r²SCAN predicts that NbMnFeSi [F-43m] has a formation energy of -0.27 eV atom⁻¹. LAK predicts that cubic iron germanide has a formation energy of 0.27 eV atom⁻¹. SevenNet-l3i5 (machine-learned potential) gives Sc2NiRuGa2 [Pmma] (2 + 2 superlattice) a formation energy of -0.60 eV atom⁻¹. r²SCAN predicts that Zr4CuGa [P4/mcc] has a formation energy of -0.30 eV atom⁻¹. r²SCAN predicts that ErPdP [Pnma] has a formation energy of -1.40 eV atom⁻¹. r²SCAN predicts that Tb2MgNi2 [P4/mbm] has a formation energy of -0.34 eV atom⁻¹. r²SCAN predicts that MgZr5Zn6 [Immm] has a formation energy of -0.28 eV atom⁻¹. r²SCAN predicts that LiInMo2O8 [P21/c] has a formation energy of -2.12 eV atom⁻¹. LDA gives Ti2NiAu [P4mm] a formation energy of -0.41 eV atom⁻¹. r²SCAN predicts that Ir3Ga2B [Pmm2] has a formation energy of -0.38 eV atom⁻¹. r²SCAN+rVV10 predicts that Rb3KU2Te6 [C2/m] has a formation energy of -1.20 eV atom⁻¹. r²SCAN gives RuIrGaSi [F-43m] a formation energy of -0.51 eV atom⁻¹. MS-PBEl predicts that orpiment (diarsenic trisulfide) (remark: doubtful: it includes the strain energy of another functional's geometry) has a formation energy of -0.09 eV atom⁻¹. Experiment gives it a formation enthalpy of -91.6 kJ/mol, or -0.19 eV/atom (orpiment, 298.15 K). vdW-DF3-opt2 gives B11 TiAg [P4/nmm] a formation energy of -0.07 eV atom⁻¹. In experiments on TiAg (P4/nmm), the formation enthalpy is -3.199 kJ/mol (powder, direct synthesis calorimetry). r²SCAN predicts that Mg14MnBi [Amm2] has a formation energy of 0.01 eV atom⁻¹. AM05 gives GaAlNP [P3m1] (remark: doubtful: it includes the strain energy of another functional's geometry) a formation energy of -0.46 eV atom⁻¹. r²SCAN gives Ta4ZnAlC2 [P-6m2] a formation energy of -0.51 eV atom⁻¹. r²SCAN gives Ag3SiCl2F6 [C2/m] a formation energy of -1.98 eV atom⁻¹. r²SCAN+U predicts that SnVSbO6 [P-31c] has a formation energy of -1.97 eV atom⁻¹. rSCAN predicts that YAgCuSn [F-43m] has a formation energy of -0.35 eV atom⁻¹. r²SCAN+rVV10 gives KAgHfSe2S [P21/m] a formation energy of -1.27 eV atom⁻¹. BEEF-vdW gives LiCaAlF6 [P-31c] a formation energy of -3.72 eV atom⁻¹. GGA-PBEsol gives CdPb3Te4 [Pmm2] a formation energy of -0.33 eV atom⁻¹. r²SCAN+rVV10 gives RbCePo2 [P63/mmc] a formation energy of -1.40 eV atom⁻¹.